Computed values

| Formula | Symmetry | Case | Theory | Remark | Result | expt. |
|---|---|---|---|---|---|---|
| nickel molybdenum oxide Ni2Mo3O8 | P63mc | +2% biaxial strain in the (0001) plane, other dimensions held | r²SCAN | doubtful: this method may have relaxed the cell to another structure than the given one | density of states within about 0.4 eV of the Fermi level 0.288 states/eV per atom; spin polarisation near the Fermi level -58.93 %; largest spin moment on one atom 1.655 μB; energy relative to the unstrained cell 12.82 meV/atom; mean in-plane stress, positive in tension 9.150 GPa | unstrained Ni2Mo3O8 (hexagonal, polar honeycomb M2Mo3O8 type, P63mc): ordered moment 1.1 μB (single crystal, for Ni, 2 K, single-crystal neutron diffraction) |
| Pnma Sr2Ge(001) on R-3m Ba2NF(10-14) | - | - | r2SCAN+rVV10 | - | work of separation 0.61 J/m²; shortest distance across 2.53 Å; interface dipole 1.33 eV | - |